First-principles data

Within r2SCAN meta-GGA, spinel MgGa₂O₄ is found to have a bulk over shear modulus of 2.18, a longitudinal sound speed of 7.58 km/s, a transverse sound speed of 4.04 km/s, a mean sound speed of 4.52 km/s, a Debye temperature of 617 K and a minimum lattice thermal conductivity of 1.8 W/(m K).
In experiments on GaAl2N3 (alloy, P63mc), the refractive index is 2.176 (film, in the basal plane, prism coupling at 632.8 nm). Within r2SCAN meta-GGA, GaAl₂N₃ in Cc, #9 is found to have a lowest optical phonon at the zone centre (negative if imaginary) of 175.5 cm⁻¹, a mean electronic relative permittivity of 4.610 and a long-wavelength refractive index (mean over directions) of 2.147.
In the lab, Ba2NiTeO6 (R-3m) shows a volume of 13.87 Å³/atom (diffraction). Within r²SCAN+U, Ba₂NiTeO₆ in Fm3̄m, #225 is found to have a volume of 13 Å³ per atom.
A substitutional Ba impurity at the K site (Ba_K) in KNa₂BO₃ in Pmmn, #59 was studied in HSE06 hybrid DFT, where its transition level above valence band (+1/0) equals 4.51 eV and its transition level below conduction band (+1/0) equals 0.17 eV.